DFT results

crystal & symmetry & case & lab value & method & remark & result \\
\hline
tetragonal VHfCo₂ & P4/mmm, no. 123 & - & - & PBEsol+DMFT & - & electronic specific-heat coefficient γ 46.40 mJ/(mol K²) \\
tetragonal GaZn₃Au₄Sr₂ & P4̄m2, no. 115 & - & - & r2SCAN & - & distance to the convex hull 4 meV per atom; cohesion energy 3.03 eV per atom; electronic density of states at the Fermi level N(EF) 0.40 per eV per atom; bare electronic specific heat coefficient γ 9.3 mJ/(mol K²); theoretical density 9.58 g/cm3; heat of formation with spin-orbit effects included -0.586 eV per atom \\
monoclinic Pt₂Co₃Al & P2/m, no. 10 & lattice fixed to that of FeCo₃Pt₂ & - & PBEsol+DMFT & - & electronic specific-heat coefficient γ 32.928 mJ/(mol K²) \\
rhombohedral Sn₄V₆Zr & R3̄m, no. 166 & - & - & r2SCAN & - & distance to the convex hull 39 meV per atom; cohesion energy 4.46 eV per atom; electronic density of states at the Fermi level N(EF) 0.44 per eV per atom; bare electronic specific heat coefficient γ 11.6 mJ/(mol K²); theoretical density 7.57 g/cm3; heat of formation with spin-orbit effects included -0.211 eV per atom \\
3R-niobium disulfide (NbS2) & R3m, no. 160 & - & NbS2 (P63/mmc): Sommerfeld coefficient 18.39 mJ/(mol K²) (below 10 K, from the heat capacity, on a polycrystal) & PBEsol+DMFT & - & electronic specific-heat coefficient γ 7.476 mJ/(mol K²) \\
trigonal TiSc₂N₃ & P3̄m1, no. 164 & - & - & PBEsol+DMFT & - & electronic specific-heat coefficient γ 3.336 mJ/(mol K²) \\
L21 AlCu₂Ti & - & - & - & PBEsol+DMFT & - & electronic specific-heat coefficient γ 4.444 mJ/(mol K²) \\
cubic CuIrZrSc & F4̄3m, no. 216 & - & - & r2SCAN & - & distance to the convex hull 31 meV per atom; cohesion energy 5.84 eV per atom; electronic density of states at the Fermi level N(EF) 0.72 per eV per atom; bare electronic specific heat coefficient γ 6.76 mJ/(mol K²); theoretical density 9.46 g/cm3; heat of formation with spin-orbit effects included -0.659 eV per atom \\
cubic Al₂PdLi & Fm3̄m, no. 225 & - & - & r2SCAN & - & S_vib(50 K) 6.0 J/(mol K); S_vib(100 K) 24.4 J/(mol K); S_vib(200 K) 65.2 J/(mol K); S_vib(298 K) 97.2 J/(mol K); S_vib(600 K) 161.6 J/(mol K); S_vib(1000 K) 211.2 J/(mol K) \\
tetragonal AgNi₁₂Mn₃ & P4/mmm, no. 123 & - & - & r2SCAN & - & distance to the convex hull 72 meV per atom; cohesion energy 4.35 eV per atom; electronic density of states at the Fermi level N(EF) 0.60 per eV per atom; bare electronic specific heat coefficient γ 22.7 mJ/(mol K²); theoretical density 8.89 g/cm3 \\
monoclinic Zn₄Mg₇Ba₃ & C2/m, no. 12 & - & - & r2SCAN & - & distance to the convex hull 44 meV per atom; cohesion energy 1.82 eV per atom; electronic density of states at the Fermi level N(EF) 0.52 per eV per atom; bare electronic specific heat coefficient γ 17.2 mJ/(mol K²); theoretical density 3.71 g/cm3 \\
cubic IrRuFeTi & F4̄3m, no. 216 & - & - & r2SCAN & - & distance to the convex hull 4 meV per atom; cohesion energy 6.24 eV per atom; electronic density of states at the Fermi level N(EF) 0.22 per eV per atom; bare electronic specific heat coefficient γ 2.08 mJ/(mol K²); theoretical density 11.78 g/cm3; heat of formation with spin-orbit effects included -0.548 eV per atom \\
cubic GaIrTiMg & F4̄3m, no. 216 & - & - & r2SCAN & - & distance to the convex hull 87 meV per atom; cohesion energy 4.66 eV per atom; electronic density of states at the Fermi level N(EF) 0.32 per eV per atom; bare electronic specific heat coefficient γ 3.00 mJ/(mol K²); theoretical density 9.10 g/cm3; heat of formation with spin-orbit effects included -0.560 eV per atom \\
tetragonal ZnRhTa₂ & P4/nmm, no. 129 & - & - & PET-MAD, harmonic, at constant volume, on a structure that the potential relaxed and DFT didn't & - & MLIP harmonic CV(298 K) 96.0 J/(mol K) \\
triclinic CrMgBi₂O₆ & P1̄, no. 2 & - & - & r2SCAN+U & - & distance to the convex hull 89 meV per atom; electronic density of states at the Fermi level N(EF) 0.07 per eV per atom; bare electronic specific heat coefficient γ 1.6 mJ/(mol K²); theoretical density 8.35 g/cm3; heat of formation with spin-orbit effects included -1.779 eV per atom \\
BaNi2Si2 & Cmcm & - & - & r2SCAN & - & S_vib(50 K) 17.0 J/(mol K); S_vib(100 K) 50.0 J/(mol K); S_vib(200 K) 108.0 J/(mol K); S_vib(298 K) 150.5 J/(mol K); S_vib(600 K) 232.5 J/(mol K); S_vib(1000 K) 295.0 J/(mol K) \\
monoclinic Zn₁₁CoZr & C2/m, no. 12 & - & - & r2SCAN & - & distance to the convex hull 42 meV per atom; cohesion energy 2.19 eV per atom; electronic density of states at the Fermi level N(EF) 0.32 per eV per atom; bare electronic specific heat coefficient γ 9.9 mJ/(mol K²); theoretical density 7.79 g/cm3 \\
triclinic EuZn(OH)₄·H₂O & P1̄, no. 2 & - & - & r2SCAN & - & distance to the convex hull 0.0 meV per atom; cohesion energy 3.94 eV per atom; electronic density of states at the Fermi level N(EF) 0.20 per eV per atom; bare electronic specific heat coefficient γ 6.1 mJ/(mol K²); theoretical density 3.91 g/cm3 \\
cubic CuPtYCa & F4̄3m, no. 216 & - & - & r2SCAN & - & distance to the convex hull 106 meV per atom; cohesion energy 4.59 eV per atom; electronic density of states at the Fermi level N(EF) 0.58 per eV per atom; bare electronic specific heat coefficient γ 5.48 mJ/(mol K²); theoretical density 7.73 g/cm3; heat of formation with spin-orbit effects included -0.627 eV per atom \\
hexagonal PdDySb & P6₃mc, no. 186 & - & - & r2SCAN & 4f levels left out & distance to the convex hull 62 meV per atom; electronic density of states at the Fermi level N(EF) 0.08 per eV per atom; bare electronic specific heat coefficient γ 0.54 mJ/(mol K²); theoretical density 9.68 g/cm3; heat of formation with spin-orbit effects included -1.196 eV per atom \\
Mg3HfCu8 & P3m1 & - & - & r2SCAN & - & distance to the convex hull 4 meV per atom; cohesion energy 3.69 eV per atom; electronic density of states at the Fermi level N(EF) 0.50 per eV per atom; bare electronic specific heat coefficient γ 14.3 mJ/(mol K²); theoretical density 7.48 g/cm3; heat of formation with spin-orbit effects included -0.136 eV per atom \\
monoclinic Co₄RhRu & C2/m, no. 12 & - & - & PBEsol+DMFT & - & electronic specific-heat coefficient γ 135.66 mJ/(mol K²) \\
cubic PdNi₃Si₈ & Pm3̄m, no. 221 & - & - & PET-OMAD-S (machine-learned potential) & - & mean linear expansion coefficient α at 300 K 11.21 10⁻⁶/K; average Grüneisen parameter at 300 K 1.827; constant-pressure heat capacity (Cp) at 300 K 266.4 J/(mol K); 298.15 K entropy 281.2 J/(mol K) \\
monoclinic ZnCu₂La₂ & C2/c, no. 15 & - & - & r2SCAN & - & distance to the convex hull 43 meV per atom; cohesion energy 3.63 eV per atom; electronic density of states at the Fermi level N(EF) 0.83 per eV per atom; bare electronic specific heat coefficient γ 9.80 mJ/(mol K²); theoretical density 7.10 g/cm3 \\
TaPdPt6 & P4/mmm & - & - & r2SCAN & - & distance to the convex hull 0.0 meV per atom; cohesion energy 6.24 eV per atom; electronic density of states at the Fermi level N(EF) 0.90 per eV per atom; bare electronic specific heat coefficient γ 16.96 mJ/(mol K²); theoretical density 19.69 g/cm3; heat of formation with spin-orbit effects included -0.452 eV per atom \\
Fe4Ni7Cu & P-1 & - & - & r2SCAN & - & distance to the convex hull 78 meV per atom; cohesion energy 4.62 eV per atom; electronic density of states at the Fermi level N(EF) 0.71 per eV per atom; bare electronic specific heat coefficient γ 20.2 mJ/(mol K²); theoretical density 8.72 g/cm3 \\
orthorhombic Mg₄SeTe₃ & Cmmm, no. 65 & - & - & PBEsol & - & minimum optical phonon frequency ω_min at the Γ point (imaginary modes negative) 36.04 cm⁻¹; mean linear expansion coefficient α at 300 K 19.66 10⁻⁶/K; average Grüneisen parameter at 300 K 1.929; constant-pressure heat capacity (Cp) at 300 K 197.84 J/(mol K); 298.15 K entropy 307.04 J/(mol K) \\
Fe3Pd5 & Cmmm & - & - & r2SCAN & - & Cv (T = 50 K) 59.2 J/(mol K); Cv (T = 100 K) 134.4 J/(mol K); Cv (T = 200 K) 179.2 J/(mol K); Cv (T = 298 K) 189.6 J/(mol K); Cv (T = 600 K) 196.8 J/(mol K); Cv (T = 1000 K) 198.4 J/(mol K) \\
tetragonal Au₁₂AgPd₃ & P4/mmm, no. 123 & - & - & r2SCAN & - & distance to the convex hull 3 meV per atom; cohesion energy 3.60 eV per atom; electronic density of states at the Fermi level N(EF) 0.35 per eV per atom; bare electronic specific heat coefficient γ 13.3 mJ/(mol K²); theoretical density 17.06 g/cm3; heat of formation with spin-orbit effects included -0.086 eV per atom \\
monoclinic RuCuCa₂O₆ & P2₁/c, no. 14 & - & - & r2SCAN & - & S_vib(50 K) 8 J/(mol K); S_vib(100 K) 40 J/(mol K); S_vib(200 K) 122 J/(mol K); S_vib(298 K) 195 J/(mol K); S_vib(600 K) 348 J/(mol K); S_vib(1000 K) 471 J/(mol K) \\
tetragonal Ca₂Sb & I4/mmm, no. 139 & - & - & r2SCAN+rVV10 & - & Cv (T = 50 K) 29.1 J/(mol K); Cv (T = 100 K) 55.2 J/(mol K); Cv (T = 200 K) 68.7 J/(mol K); Cv (T = 298 K) 72.0 J/(mol K); Cv (T = 600 K) 74.1 J/(mol K); Cv (T = 1000 K) 74.7 J/(mol K) \\
hexagonal AlAuMg & P6̄2m, no. 189 & - & - & r2SCAN & - & distance to the convex hull 32 meV per atom; cohesion energy 3.40 eV per atom; electronic density of states at the Fermi level N(EF) 0.37 per eV per atom; bare electronic specific heat coefficient γ 2.64 mJ/(mol K²); theoretical density 7.63 g/cm3; heat of formation with spin-orbit effects included -0.519 eV per atom \\